Q: What does DD-RSH-CAM give for the point defect V_{O} in ZnSn₂O₅ (space group Cmcm) (Wyck. 8f, x/a = 0, y/b = 0.05, z/c = 0.11) (remark: further charges may be stable)?
A: The transition level ε(+2/+1) measured from the VBM is 3.42 eV, the transition level ε(+2/+1) measured down from the CBM is 0.87 eV, the transition level ε(+1/0) measured from the VBM is 3.45 eV and the transition level ε(+1/0) measured down from the CBM is 0.84 eV.

Task: estimate the r²SCAN result for Mg₆Cu₁₆Si₇ (space group Fm3̄m).
Answer: F_vib(50 K) 37 meV/atom, F_vib(100 K) 34 meV/atom, F_vib(200 K) 19 meV/atom, F_vib(298 K) -7 meV/atom, F_vib(600 K) -128 meV/atom and F_vib(1000 K) -347 meV/atom

Q: What does r²SCAN give for BaMg₂Zn₉ (space group R3̄m)?
A: The lightness in the CIE L*a*b* color space is 89, the CIELAB a* (+ red, − green) is -1, the b* is -2 and the metric chroma C*ab is 2.

Q: What does GGA-PBEsol give for Ti₂AlN (space group P6₃/mmc) (+1% biaxial strain parallel to (0001), zero out-of-plane strain)?
A: The lowest Γ-point phonon frequency excluding acoustic modes (imaginary reported as negative) is 104.1 1/cm.

Task: estimate the r²SCAN result for LaZr₂Ga₂ (space group I4/mmm).
Answer: interband imaginary permittivity ε″ at 0.5 eV 36, interband imaginary permittivity ε″ at 0.75 eV 29, interband imaginary permittivity ε″ at 1 eV 28, interband imaginary permittivity ε″ at 1.25 eV 18, interband imaginary permittivity ε″ at 1.5 eV 13 and interband imaginary permittivity ε″ at 2 eV 13

Q: What does r2SCAN+rVV10 give for CsDyCdSe₃ (space group Cmcm)?
A: The cell volume per atom is 30.9 Å^3/atom.
In experiments on it, the volume is 31.00 Å³/atom (153 K, diffraction).

Q: What does r²SCAN give for ScInO₃ (space group Ibca)?
A: The formation enthalpy is -2.83 eV per atom.

Q: What does r²SCAN give for ScMg₆Zn₆ (space group Immm)?
A: The Drude plasma frequency is 4.80 eV, the root-mean-square Fermi velocity is 7.71 ×10⁵ m/s, the ρ0λ product is 17.8 ×10⁻¹⁶ Ω m², the ωp,min is 3.96 eV, the Drude plasma energy (maximum over directions) is 5.65 eV and the best-axis ρλ is 13.3 ×10⁻¹⁶ Ω m².

Q: What does HSE06+BSE give for CaSnTeO₆ (space group P312) (+3% strain along the [11̄00] axis, no transverse cell relaxation)?
A: The EB of the lowest-lying direct exciton is 1.004 eV and the refractive index at 589 nm including excitonic effects is 1.933.

Q: What does r²SCAN give for TiHg (space group Pmma) (in the unit cell of TiAu)?
A: The lowest Γ-point phonon frequency excluding acoustic modes (imaginary reported as negative) is 68.73 1/cm.

Q: What does r²SCAN give for Nb₁₁VSi₁₁B(231) (space group Amm2)?
A: The γ_surf is 1.50 J m-2.

Q: What does r²SCAN give for CrSiPO (space group P4/nmm)?
A: The Drude plasma frequency is 4.53 eV, the root-mean-square Fermi velocity is 8.99 ×10⁵ m/s, the ρ0λ product is 25.8 ×10⁻¹⁶ Ω m², the ωp,min is 0.32 eV, the Drude plasma energy (maximum over directions) is 5.54 eV and the best-axis ρλ is 17.3 ×10⁻¹⁶ Ω m².

Q: What does PBEsol with spin–orbit coupling give for Sn₃Ge (space group P4̄m2)?
A: The temperature coefficient of resistance (TCR) at 300 K is 0.36 % per K, the resistivity ρ at T = 77 K is 4.2 μΩ·cm, the 8 nm wire resistivity at 300 K along the best of three axes is 140 μΩ·cm, the current-weighted electron mean free path at 300 K is 72 nm, the Drude scattering time τ at 300 K is 95 fs and the Wiedemann–Franz estimate of κe at T = 300 K is 32 W/m-K.

Q: What does r²SCAN give for CrMnAs (space group P4/nmm)?
A: The magnetic moment is 0.00 μB per atom.

Task: estimate the HSE06 with spin–orbit coupling result for electrons in Zr3Pt4Sb4 (space group I-42m).
Answer: Seebeck coefficient at 900 K and a carrier concentration of 1e+18 cm⁻³ -683 uV/K, Seebeck coefficient at 900 K and a carrier concentration of 1e+19 cm⁻³ -489 uV/K, Seebeck coefficient at 900 K and a carrier concentration of 1e+20 cm⁻³ -301 uV/K and Seebeck coefficient at 900 K and a carrier concentration of 1e+21 cm⁻³ -145 uV/K

Q: What does HSE give for the point defect Sn_{P} (site 1 of 2) in Cu₃P₂O₈ (space group R3) (1 in every 4 substituted) (remark: not the ground state)?
A: The calculated energy separation between the highest filled and lowest empty states is 0.000 eV, the net spin magnetisation per cell is 5 μ_B and the maximum atom-resolved spin moment is 0.758 μ_B.

Task: estimate the GGA-PBEsol result for AgGa2Si5 (space group C2/m).
Answer: formation enthalpy 0.33 eV per atom

Q: What does r²SCAN give for Rh₂WGa (space group P4/mmm)?
A: The small-sphere absorption in water over the 400–700 nm range is 11 μm²/μm³ and the small-sphere absorption in water over the 700–1350 nm range is 3.9 μm²/μm³.

Q: What does GGA-PBEsol give for Sc3Bi2AgSe8 (space group R3m)?
A: The lowest Γ-point phonon frequency excluding acoustic modes (imaginary reported as negative) is 43.08 1/cm.

Task: estimate the r²SCAN result for the (110) surface of PdSeO4 (space group C2/c) (ending in half a plane of Pd over 2 O).
Answer: outward relaxation of surface Pd atoms relative to the slab center -1.30 Å

Q: What does r2SCAN+rVV10 give for Y₄AgBiS₈ (space group R3m)?
A: The root-mean-square displacement of Ag along one axis at 298 K is 0.148 Å, the root-mean-square displacement of Y along one axis at 298 K is 0.106 Å, the root-mean-square displacement of Bi along one axis at 298 K is 0.110 Å and the root-mean-square displacement of S along one axis at 298 K is 0.110 Å.

Q: What does r²SCAN give for Zr₆Ti₂Re(101̄0) (space group R3̄)?
A: The γ_surf is 1.80 J m-2.

Task: estimate the r2SCAN+rVV10 result for Fm-3m Al(110) on Fm-3m K2SiF6(110), fit 2 (remark: this method failed a lab check: work of separation).
Answer: work of separation 0.271 J m-2

Task: estimate the r2SCAN with spin–orbit coupling result for TlMgPS₄ (space group P2₁/m).
Answer: spin-splitting energy ΔE (VB) 0.00 meV, valence-band spin-splitting coefficient α 0.00 eV Å, conduction-band spin splitting 0.00 meV and spin-splitting parameter α of the conduction band 0.00 eV Å